Computed values

compound  symmetry  system  method  calculated smallest direct gap [eV]  experiment
orthorhombic MgSiN2  Pna21  +1.6% biaxial strain in the (001) plane  AM05  4.349  MgSiN2 (Pna21): smallest direct gap = 6.35 eV (film, optical transmittance)
SnSi2  No. 141  (110) plane strained biaxially by +1.6%  HSE06  0.571  -